DFT results

hexagonal close-packed Os by DFT (PBE) -> electronic density of states near the Fermi level (within about 0.2 eV) 0.617 states/eV per atom, ⟨vF⟩ 7.714 10⁵ m/s, arithmetic mean of the Voigt and Reuss shear moduli 259.8 GPa, modulus of elasticity (Hill average) 642.8 GPa, elastic stiffness constant C11 740.0 GPa, elastic stiffness constant C12 231.4 GPa [observed: shear modulus 275.2 GPa (single crystal, Hill average of measured single-crystal constants), Young's modulus 620 GPa (hexagonal, 298 K), C11 749.5 GPa (single crystal, 300 K), C12 229.9 GPa (single crystal, 300 K)]